Ba3Hf2VO9 [C2/m]; HSE; calculated smallest direct gap 2.75 eV; calculated band gap in the presence of spin-orbit coupling 2.69 eV
SnWO<sub>4</sub> [No. 52]; r²SCAN; calculated smallest direct gap 1.58 eV; calculated band gap in the presence of spin-orbit coupling 1.47 eV [experimental value: band gap 1.7 eV (α, orthorhombic); SnWO4 (β (cubic), P213): band gap 2.7 eV (direct, approximate)]
C<sub>11</sub>H<sub>16</sub>N<sub>2</sub>O<sub>3</sub> [No. 2]; r²SCAN+rVV10; calculated smallest direct gap 3.93 eV
AgPd(IO<sub>3</sub>)<sub>3</sub> [No. 2], r²SCAN-relaxed geometry; GLLB-SC; calculated smallest direct gap 3.06 eV
LaPmPdSe3 [P21/m]; HSE (remark: 4f levels left out); calculated smallest direct gap 0.41 eV
Rb<sub>2</sub>ZrSeS<sub>2</sub> [No. 63]; HSE; calculated smallest direct gap 2.39 eV; calculated band gap in the presence of spin-orbit coupling 2.38 eV
RbLuMgS<sub>3</sub> [No. 63]; HSE; calculated smallest direct gap 4.09 eV
YBi<sub>2</sub>O<sub>4</sub>Cl [No. 123]; HSE; calculated smallest direct gap 2.78 eV; calculated band gap in the presence of spin-orbit coupling 2.20 eV [experimental value: band gap 2.5 eV (powder, diffuse reflectance)]